formula & space group & case & method & remark & result & experiment \\
\hline
Hf$_{3}$RuC$_{2}$N$_{2}$ & R$\bar{3}$m & on the lattice of Hf3TaC2N2 & PBEsol+DMFT & - & electronic specific-heat coefficient γ 7.152 mJ/(mol K²) & - \\
Sc$_{3}$Pt$_{4}$In & R$\bar{3}$m & - & r²SCAN & - & E$_{hull}$ 0.0 meV per atom; cohesion energy 5.83 eV/atom; D(E$_{F}$) 0.49 per eV per atom; Sommerfeld constant without mass enhancement 9.20 mJ/(mol K²); density ρ 12.09 g/cm3; energy of formation including the spin-orbit interaction -1.140 eV/atom & - \\
Eu$_{2}$(CN$_{2}$)Cl$_{2}$ & C2/m & - & r²SCAN & - & entropy of lattice vibrations at 50 K 25.9 J/(mol K); entropy of lattice vibrations at 100 K 74.2 J/(mol K); entropy of lattice vibrations at 200 K 151.9 J/(mol K); entropy of lattice vibrations at 298 K 205.8 J/(mol K); entropy of lattice vibrations at 600 K 311.5 J/(mol K); entropy of lattice vibrations at 1000 K 394.8 J/(mol K) & - \\
Cs$_{2}$NaCu$_{2}$Cl$_{6}$ & C2/m & - & r2SCAN+rVV10 & - & E$_{hull}$ 38 meV per atom; cohesion energy 3.29 eV/atom; D(E$_{F}$) 0.57 per eV per atom; Sommerfeld constant without mass enhancement 14.7 mJ/(mol K²); density ρ 3.39 g/cm3 & - \\
RhPt & P4/nmm & - & r²SCAN & - & lowest ω$_{opt}$(Γ) (< 0 if imaginary) 83.72 cm⁻¹; mean linear thermal expansivity at 300 K 8.490 ×10⁻⁶ K⁻¹; overall Grueneisen parameter (T = 300 K) 2.482; isobaric heat capacity at 300 K 50.68 J/(mol K); 298.15 K entropy 73.28 J/(mol K) & - \\
NbPtGa & F$\bar{4}$3m & - & r²SCAN & - & heat capacity C$_{v}$ at 50 K 17.7 J/(mol K); heat capacity C$_{v}$ at 100 K 45.9 J/(mol K); heat capacity C$_{v}$ at 200 K 65.4 J/(mol K); heat capacity C$_{v}$ at 298 K 70.2 J/(mol K); heat capacity C$_{v}$ at 600 K 73.8 J/(mol K); heat capacity C$_{v}$ at 1000 K 74.4 J/(mol K) & - \\
Lu3TlC & Pm-3m & - & PET-OMAD-S (machine-learned potential) & - & lowest ω$_{opt}$(Γ) (< 0 if imaginary) 79.24 cm⁻¹; mean linear thermal expansivity at 300 K 9.969 ×10⁻⁶ K⁻¹; overall Grueneisen parameter (T = 300 K) 1.437; isobaric heat capacity at 300 K 116.45 J/(mol K); 298.15 K entropy 199.10 J/(mol K) & - \\
Hf$_{2}$ZrPt & P4/mmm & - & r²SCAN & - & E$_{hull}$ 74 meV per atom; cohesion energy 6.59 eV/atom; D(E$_{F}$) 0.79 per eV per atom; Sommerfeld constant without mass enhancement 7.48 mJ/(mol K²); density ρ 13.23 g/cm3; energy of formation including the spin-orbit interaction -0.564 eV/atom & - \\
(1 0 0)-oriented LaRu$_{2}$Ge$_{2}$ surface & I4/mmm & 4.3 Å film & PBEsol+DMFT & - & electronic specific-heat coefficient γ 22.065 mJ/(mol K²) & - \\
2H-NbS2 & P63/mmc & - & PBEsol+DMFT & - & electronic specific-heat coefficient γ 8.001 mJ/(mol K²) & Sommerfeld coefficient = 18.39 mJ/(mol K²) (below 10 K, from the heat capacity, on a polycrystal) \\
NiInGe & F$\bar{4}$3m & - & PBEsol+DMFT & - & electronic specific-heat coefficient γ 2.388 mJ/(mol K²) & - \\
amorphous Ge39Se53S8 & - & - & r2SCAN+rVV10 & a learned potential made the glass & S$_{vib}$ at T = 300 K 4.64 k_B per atom; ZPE 29.3 meV per atom & - \\